DFT results

In$_{3}$S$_{4}$ (C2/m) by PET-OMat-S (machine-learned potential) => heat of formation -0.49 eV/atom
Sn$_{2}$AsS (R-3m) by LDA => heat of formation -0.23 eV/atom
AlPt$_{2}$La (R-3m) by HSE06 (remark: doubtful: it includes the strain energy of another functional's geometry) => heat of formation -1.25 eV/atom
GaIn$_{7}$P$_{5}$Sb$_{3}$ (R3m) by r2SCAN+rVV10+SOC (remark: doubtful: it includes the strain energy of another functional's geometry) => heat of formation -0.26 eV/atom
Ga4AlAs2Sb3 (Cm) by MACE-MPA-0+D3(BJ) (machine-learned potential) => heat of formation -0.18 eV/atom
Fe$_{5}$Cr$_{2}$SiB$_{2}$ (P4/mbm) by r2SCAN => heat of formation -0.10 eV/atom
TaAu3 (Pmmn) by r2SCAN => heat of formation -0.01 eV/atom
zircon-type VNdO$_{4}$ by rev-vdW-DF2 => heat of formation -3.15 eV/atom
Rb$_{2}$CO$_{3}$ (P2$_{1}$/c) by r2SCAN => heat of formation -1.88 eV/atom; vs experiment: formation enthalpy = -269.6 kcal/mol (298 K)
Ni$_{6}$TaHf (P-6m2) by r2SCAN => heat of formation -0.41 eV/atom
Al$_{2}$Ag$_{2}$Ta$_{2}$C (R-3m) by r2SCAN => heat of formation -0.30 eV/atom
BiInNa$_{2}$Cl$_{6}$ (R3) by SevenNet-l3i5 (machine-learned potential) => heat of formation -1.33 eV/atom
Fe2Ni5Zn (I4/mmm) by r2SCAN => heat of formation -0.10 eV/atom
SnTlCl$_{3}$ (R-3) by r2SCAN+rVV10 => heat of formation -1.20 eV/atom
Y6Fe2Ga (Immm) by r2SCAN => heat of formation -0.12 eV/atom
MoNa$_{2}$O$_{4}$ (Fd-3m) by BEEF-vdW => heat of formation -2.13 eV/atom; vs experiment: formation enthalpy = -1468 kJ/mol (298.15 K, solution calorimetry)
IrSr$_{2}$O$_{5}$ (Pnma) by r2SCAN => heat of formation -2.06 eV/atom
Zr$_{4}$LiN$_{5}$ (I4/m) by r2SCAN => heat of formation -1.82 eV/atom
RaNa$_{6}$O$_{4}$ (P4$_{2}$/nmc) by r2SCAN => heat of formation -1.52 eV/atom
TiY$_{2}$K$_{2}$S$_{6}$ (C2/m) by r2SCAN+rVV10 => heat of formation -1.97 eV/atom
Ga4TeSeS2 (Cm) by SCAN (remark: doubtful: it includes the strain energy of another functional's geometry) => heat of formation -0.58 eV/atom
AlRb$_{3}$Sb$_{2}$ (Ibam) by r2SCAN+rVV10 => heat of formation -0.55 eV/atom
Rb$_{6}$OCl$_{4}$ (R-3c) by r2SCAN+rVV10 => heat of formation -1.98 eV/atom
AuBaAs (P-6m2) by r2SCAN => heat of formation -1.08 eV/atom
beta-AlK$_{3}$F$_{6}$ (I4/m) by revPBE+D3 => heat of formation -3.17 eV/atom; vs experiment: AlK3F6 (I41/a): formation enthalpy = -3358.1 kJ/mol
Ni$_{5}$SiSb (P4/mmm) by r2SCAN => heat of formation -0.27 eV/atom
B2 PtTi by LDA => heat of formation -0.82 eV/atom
CuRuAl2 (P4/mmm), 1 + 1 superlattice by HSE06 (remark: doubtful: it includes the strain energy of another functional's geometry) => heat of formation -0.65 eV/atom
Pd3Cd (P63/mmc) by MACE-MPA-0 (machine-learned potential) => heat of formation -0.26 eV/atom
MoV$_{2}$Te$_{6}$ (C2/m) by HSE06 (remark: doubtful: it includes the strain energy of another functional's geometry) => heat of formation -0.36 eV/atom
Al$_{5}$Co$_{2}$Ti$_{4}$ (P2/m) by r2SCAN => heat of formation -0.40 eV/atom
Fe$_{2}$Mo$_{2}$V$_{2}$Si$_{5}$ (Ibam) by r2SCAN => heat of formation -0.41 eV/atom